DFT results

r²SCAN run on TiTcPdAl intermetallic [F-43m] finished: lattice constant a = 6.134 Å, density = 8.033 g/cm³, mean distance to the nearest neighbour = 2.656 Å, mean distance from Pd to its 8 nearest neighbours = 2.656 Å
PBEsol run on rocksalt ThN finished: lattice constant a = 5.124 Å [experiment: a = 5.16 Å]